According to DFT (r2SCAN), alpha-AlF3 has an average linear CTE at 300 K of 17.53 10⁻⁶/K, an in-plane (⊥ c) coefficient of linear thermal expansion at 300 K of 25.45 10⁻⁶/K, a c-axis coefficient of thermal expansion (CTE) at 300 K of 1.687 10⁻⁶/K, a Grüneisen parameter at 300 K of 0.710, a Cp at 300 K of 74.08 J/(mol K) and an entropy (298.15 K) of 64.24 J/(mol K). Experimentally, it has a heat capacity of 75.006 J/(mol K) (298 K, from polynomial fit to data) and a standard entropy of 66.4 J/(mol K) (hexagonal, 298 K). According to DFT (r2SCAN), α-Ga4GeO8 [C2/m] has an equilibrium volume at 300 K of 10.95 Å^3/atom, a mass density at 300 K of 5.60 g/cc, a bulk modulus without zero-point or thermal effects of 167 GPa, a 0 K bulk modulus of 164 GPa, a 300 K bulk modulus of 163 GPa and a Cp at 300 K of 237 J/(mol K). Experiment gives it a volume of 10.84 Å³/atom (diffraction). At the PBEsol+DMFT level, nickel gallium antimonide (Ni5Ga2Sb) [I4/mmm] shows an electronic specific heat coefficient of 14.928 mJ/(mol K²). According to DFT (r2SCAN), a-Fe-Pt-Si-B (15 at.% Pt, 12 at.% Si and 10 at.% B, balance Fe) (remark: a learned potential made the glass) has a vibrational contribution to the entropy at 300 K of 3.45 k_B per atom and a zero-point energy of 42.1 meV/atom. According to DFT (r2SCAN), Ba2Mn2As2O [C2/m] has a constant-volume heat capacity (Cv, 50 K) of 60.2 J/(mol K), a constant-volume heat capacity (Cv, 100 K) of 116.2 J/(mol K), a constant-volume heat capacity (Cv, 200 K) of 153.3 J/(mol K), a constant-volume heat capacity (Cv, 298 K) of 163.8 J/(mol K), a constant-volume heat capacity (Cv, 600 K) of 171.5 J/(mol K) and a constant-volume heat capacity (Cv, 1000 K) of 173.6 J/(mol K). According to DFT (r2SCAN), calcium palladium silicide (CaPdSi3) [I4mm] has an energy above the ground-state hull of 45 meV/atom, an E_coh of 4.56 eV per atom, a DOS at the Fermi level of 0.29 per eV per atom, an unrenormalised electronic heat capacity coefficient of 3.45 mJ/(mol K²) and a ρ of 4.36 g/cc. According to DFT (r2SCAN), Sr2Au6Ga3 [R-3c] has an energy above the ground-state hull of 0.0 meV/atom, an E_coh of 3.57 eV per atom, a DOS at the Fermi level of 0.28 per eV per atom, an unrenormalised electronic heat capacity coefficient of 7.3 mJ/(mol K²), a ρ of 11.42 g/cc and an energy of formation including the spin-orbit interaction of -0.613 eV per atom. According to DFT (r2SCAN), lanthanum nickel gallium silicide (La2Ni4GaSi3) [P-4m2] has an energy above the ground-state hull of 14 meV/atom, an E_coh of 5.06 eV per atom, a DOS at the Fermi level of 0.68 per eV per atom, an unrenormalised electronic heat capacity coefficient of 16.0 mJ/(mol K²) and a ρ of 6.76 g/cc. According to PBEsol+DMFT, ordered TiI0.5Cl0.5Br2 [Pm] (constrained to the Zr2IClBr4 lattice) has an electronic specific heat coefficient of 32.252 mJ/(mol K²). At the harmonic phonons in HSE06 (as a correction to r²SCAN's) level, GaSbO4 [P21/c] (element: Ga) shows a high-to-low edge ratio of the lowest-lying vibrational band gap with the HSE06 hybrid functional (1 for a gapless spectrum) of 1, a ZPE (HSE06) of 76.4 meV/atom, a lattice vibrational entropy at 298 K from HSE06 harmonic phonons of 96.6 J/(mol K), a lattice heat capacity at 298 K from HSE06 harmonic phonons of 106.8 J/(mol K), a Ga phonon band center from HSE06 of 224 cm-1 and a HSE06-calculated mean force constant of the gallium sublattice of 253.5 N/m. According to PBEsol+DMFT, Co4Pt5Ni intermetallic [P2/m] has an electronic specific heat coefficient of 170.3 mJ/(mol K²). According to PBEsol+DMFT, copper cobalt germanide (CuCoGe) [P-62m] has an electronic specific heat coefficient of 3.411 mJ/(mol K²). At the DFT (PBEsol) level, tetragonal ZrOS shows an entropy (298.15 K) of 58.65 J/(mol K). At the DFT (r2SCAN) level, lanthanum molybdenum carbide (La2Mo2C3) [C2/m] shows an energy above the ground-state hull of 22 meV/atom, an E_coh of 6.26 eV per atom, a DOS at the Fermi level of 0.32 per eV per atom, an unrenormalised electronic heat capacity coefficient of 5.32 mJ/(mol K²) and a ρ of 7.26 g/cc. At the DFT (r2SCAN) level, cesium potassium iridium oxide (Cs3K2IrO6) [C2/m] shows an energy above the ground-state hull of 18 meV/atom, an E_coh of 3.62 eV per atom, a DOS at the Fermi level of 0.50 per eV per atom, an unrenormalised electronic heat capacity coefficient of 14.2 mJ/(mol K²), a ρ of 5.43 g/cc and an energy of formation including the spin-orbit interaction of -1.307 eV per atom. At the DFT (r2SCAN) level, Sc3Hf5As8 [R-3m] shows an energy above the ground-state hull of 27 meV/atom, an E_coh of 5.48 eV per atom, a DOS at the Fermi level of 0.40 per eV per atom, an unrenormalised electronic heat capacity coefficient of 14.9 mJ/(mol K²), a ρ of 8.48 g/cc and an energy of formation including the spin-orbit interaction of -1.297 eV per atom.